Computed values

KNbF6 (space group P-31c) (compare: structure) was studied in RPBE, where its volume in RPBE equals 25.93 Å³ per atom and its formation energy in RPBE equals -3.133 eV per atom. Experimentally, KNbF6 (P-4c2) has a volume of 16.85 Å³/atom (diffraction).
AlAsO4 (space group I41md) (compare: structure) was studied in RPBE, where its volume in RPBE equals 9.59 Å³ per atom and its formation energy in RPBE equals -1.687 eV per atom. Measurements on AlAsO4 (P3121) find a volume of 13.61 Å³/atom (173 K, diffraction) and a formation enthalpy of -1431.1 kJ/mol (298.15 K).